Computed values

formula, space group, system, functional, remark, result, observed
monoclinic SrBi2O4, C2/m, p-type carriers, HSE06 with spin–orbit coupling, -, absolute Seebeck coefficient S(T = 900 K) at doping level N = 1e+18 cm⁻³ 789 uV/K; absolute Seebeck coefficient S(T = 900 K) at doping level N = 1e+19 cm⁻³ 590 uV/K; absolute Seebeck coefficient S(T = 900 K) at doping level N = 1e+20 cm⁻³ 392 uV/K; absolute Seebeck coefficient S(T = 900 K) at doping level N = 1e+21 cm⁻³ 194 uV/K, -
tetragonal MgZrTi2N4, P4/mmm, -, r²SCAN, -, width of the transparency window above the lowest plasmon 0.00 eV; width of the energy window where the principal components of Re ε differ in sign 0.00 eV; chroma √(a*² + b*²) 16; CIELAB lightness 47; colour coordinate a* -7; b* -15, -
VBr2, P-3m1, -, r2SCAN+U+rVV10, -, average vanadium spin moment with its induced spin polarisation included 3 μ_B, -
cubic YPdCu4, F-43m, (100) surface, r²SCAN, -, workfunction 4.42 eV, -
Y2Mg3Rh2, C2/m, -, r²SCAN, -, CIELAB lightness L* 79; redness (a*) 1; yellowness (b*) 1; C* 1, -
KPrSiSe4, P21, -, r2SCAN+rVV10, -, elastic constant C11 58.2 GPa; elastic constant C12 15.1 GPa; elastic constant C13 13.4 GPa; elastic constant C22 54.7 GPa; elastic constant C23 10.3 GPa; elastic constant C33 37.2 GPa, -
monoclinic TaWAl2, Pm, -, r²SCAN, "metallic, and in good metals electrons carry most of the heat", electronic thermal conductivity at 300 K from the Wiedemann–Franz law (PBEsol) 46 W/m·K; Pugh's ratio B/G 2.16; longitudinal wave speed c_L 5.21 km/s; shear wave velocity 2.79 km/s; average sound speed v_avg 3.11 km/s; Debye temperature θ_D 369 K; κ_min 0.95 W/m·K, -
trigonal PaRhSbH, P3m1, -, r2SCAN shifted to the HSE06 gap with spin–orbit coupling, -, "calculated absorption onset relative to the band gap 0.24 eV; lowest photon energy with direct absorption coefficient α_dir ≥ 10 μm⁻¹ 0.77 eV; α_direct at λ = 589 nm 61 per μm; ideal solar cell efficiency η (thickness L = 0.5 μm, direct absorption) 8.3 %", -
monoclinic Sr2LaOsO6, P2_1/c, -, r²SCAN, -, Os-projected spin moment magnitude from a calculation with spin-orbit coupling 1.35 μ_B, -
hexagonal lanthanum phosphide, P6_3/mmc, -, r2SCAN+rVV10, -, density of states at the Fermi level 0.069 per eV per atom, -
tetragonal K4Zn4As2BiSb, I4mm, -, PET-MAD-S 1.6 (machine-learned potential), -, bulk modulus B 26 GPa, -
tetragonal HgBeTe2, I-42d, (110) surface, "HSE06, as a correction to r2SCAN+rVV10", -, surface ionization potential from the HSE06 hybrid functional 5.41 eV; electron affinity χ of the lowest-energy surface calculated with HSE06 3.52 eV, -
tetragonal CaSnSe2, P4/mmm, -, HLE16, -, calculated smallest valence-to-conduction band gap at the same k-point 0.529 eV, -
trigonal Ni2AgCuIn2, P3m1, "-3% biaxial strain parallel to (11-20), zero out-of-plane strain", EV93, -, DOS near E_F (about ±0.2 eV) 0.445 states/eV per atom, -
TaAlB, Cmcm, -, r²SCAN, -, free-carrier plasma frequency 5.12 eV; Fermi velocity v_F (rms) 6.18 ×10⁵ m/s; ρ_0λ product 12.4 ×10⁻¹⁶ Ω m²; min. plasma freq. 2.99 eV; largest principal value of ω_p 6.15 eV; ρλ product along the best axis 9.19 ×10⁻¹⁶ Ω m², -
orthorhombic La2Ir2Cu, Immm, -, r²SCAN, -, zz component of the La electric-field-gradient tensor in its principal axis system 8.54 ×10²¹ V/m²; absolute value of the nuclear quadrupole coupling constant of lanthanum 42.5 MHz; highest La NQR frequency 9.11 MHz; zz component of the Cu electric-field-gradient tensor in its principal axis system 7.64 ×10²¹ V/m²; EFG asymmetry parameter η at the Cu site 0.42, -
AuNO2F6, P2/m, at 1.5 GPa, r2SCAN+D3(BJ), -, largest Au–ligand distance in the first coordination shell 1.907 Å; ΔV/V -6.053 %, -
amorphous AlN, -, "interstitial Co, mean over sites", HSE06, this method failed its lab check in oxides; a learned potential made the glass, (1+/2+) double donor level above the valence band 1.23 eV; (1+/2+) double donor level below the conduction band 2.29 eV; (0/1+) donor level above the valence band 2.80 eV; donor ionization energy (0/1+) 0.71 eV, -
FeV(PO4)2F2, P-1, at 600 K, r2SCAN+U, -, lattice contribution to the thermal conductivity parallel to a 3.8 W/m·K; κ_lat (b axis) 3.0 W/m·K; c-axis lattice thermal conductivity 3.7 W/m·K, -
LaAuO3, P21/m, -, r²SCAN, -, NN Au–O separation 2.00 Å; NN La–O separation 2.41 Å, -
Sr3Bi2O, Cmcm, -, r2SCAN+rVV10, -, optical absorption per unit volume of a small spherical particle in water between 400 and 700 nm 22 μm²/μm³; optical absorption per unit volume of a small spherical particle in water between 700 and 1350 nm 12 μm²/μm³, -
monoclinic SrBiO3(011)/4H SiC(10-10) heterojunction, -, -, r2SCAN+rVV10 with HSE06 band edges, -, VBO (film − the substrate) 0.618 eV; CBO (film − the substrate) -1.43 eV, -
monoclinic Hf3TiS5Se3, Cm, "nanosheet, 1-layer", rVV10, -, cleavage energy 0.38 J/m², -
monoclinic Li2SO4·H2O, P2_1, -, PBEsol, -, lattice parameter b 4.804 Å; length of lattice vector c 8.183 Å; interaxial angle β 106.73 degrees, "a = 5.455, b = 4.869, c = 8.176 Å (diffraction, on the paper's own axes)"
tetragonal Rb4InSbBr12, P4/mmm, -, r2SCAN with spin–orbit coupling, -, r²SCAN bandgap including SOC 0.37 eV, -
hexagonal Ba3PdIn3Sn2, P-62m, -, r²SCAN, -, Fermi-level density of states g(E_F) in the presence of SOC 0.58 per eV per atom, -
Tl2AuSn3S8, R3m, -, r2SCAN+rVV10, -, average volume per atom 27.6 Å^3/atom, -
orthorhombic CoSBr, Pmmn, -, r2SCAN+rVV10 shifted to the HSE06 gap, -, static refractive index n(0) 3.56; high-frequency dielectric constant 12.7; long-wavelength Δn 1.976; 589 nm birefringence 0.490; lowest photon energy with direct absorption coefficient α_dir ≥ 1 μm⁻¹ 1.31 eV; calculated absorption onset relative to the band gap 0.17 eV, -
monoclinic BaPdScSe3, P2_1/m, -, r2SCAN+rVV10, -, ⟨ε_2^inter⟩ (800–2500 nm) 3.5, -
tetragonal ordered CuSe0.5S0.5, P-4m2, -, r2SCAN+rVV10, -, formation energy -0.23 eV per atom, -
Co(0001) coating on LiYF4(112) (scheelite structure), -, -, r2SCAN+rVV10, -, equilibrium interfacial distance d_0 2.10 Å, -
MgZn2SeTeS, Cm, -, r²SCAN, -, lowest ω_opt(Γ) (< 0 if imaginary) 44.12 1/cm, -